## orthorhombic CrInSe3 (space group Pnma, no. 62)
r2SCAN+rVV10 results
remark: without LO-TO splitting
highest optical phonon frequency at Γ: 277 cm⁻¹

## Ca2IrPt3Si4 (space group P-4m2)
r2SCAN results
real part of the dielectric function at 633 nm: -5.4
imaginary part of the relative permittivity at 633 nm: 14

## monoclinic SSiTe (space group P2_1/c, no. 14), (100) face, slab: large
the study of adsorption in HSE06+D4 (starting from r2SCAN+rVV10's structures) results
E_ads of CO (HSE06+D4): -0.15 eV

## tetragonal ordered GaAs0.75Sb0.25 (space group I-42m, no. 121), Pb_Ga, 1/20 substitution
r2SCAN results
a-axis lattice constant: 5.832 Å
lattice parameter c: 11.64 Å
average distance from the dopant site to its 4 nearest neighbors: 2.785 Å
volume change per atom: 2.357 %

## rhombohedral Ag4In3Mg2 (space group R-3m, no. 166)
r2SCAN results
(ρλ)_max (worst transport axis): 17.0 ×10⁻¹⁶ Ω m²

## rhombohedral Al3H2N9Ti5 (space group R3m, no. 160)
r2SCAN results
ΔHf: -1.54 eV/atom

## 8H-CdI2 (space group P3m1, no. 156)
r2SCAN+rVV10 results
energy above hull (E_hull): 0.0 meV/atom
cohesive energy per atom: 2.12 eV/atom
calculated density: 5.65 g/cc
ΔEf with SOC: -0.696 eV/atom
experiment: CdI2 (phase not stated): cohesive energy = 1.77 eV per atom, formation enthalpy = -48.4 kcal/mol (298 K); CdI2 (α): density = 5.67 g/cm³

## orthorhombic HLiS (space group Ama2, no. 40), constrained to the LiHSe lattice
r2SCAN+D4 results
remark: without LO-TO splitting
highest optical phonon frequency at Γ: 2660 cm⁻¹

## chalcopyrite-type CuN2P, -2.4% biaxial strain parallel to (110), zero out-of-plane strain
PBEsol results
calculated energy gap: 1.69 eV

## vacancy-ordered double perovskite Cs2I6Sn
optB86b-vdW results
cell volume per atom: 43.4 Å³ per atom
experiment: volume = 43.67 Å³/atom (293 K, diffraction)

## cubic Be13Mg (space group Fm-3c, no. 226)
r2SCAN results
L* (CIELAB colour): 83
CIELAB a*: -5
CIE b*: 1
CIELAB chroma C*: 5

## orthorhombic O3W (space group P2_12_12_1, no. 19)
r2SCAN results
calculated minimum direct band gap: 2.23 eV
bandgap calculated with spin–orbit coupling (SOC): 2.18 eV
experiment: O3W (P21/c): smallest direct gap = 3.5 eV (direct optical gap, photoelectrochemical); O3W (monoclinic I (γ), P21/c): band gap = 2.71 eV (quasi-cubic-like crystals, nearly equal {002}, {200}, {020} facets)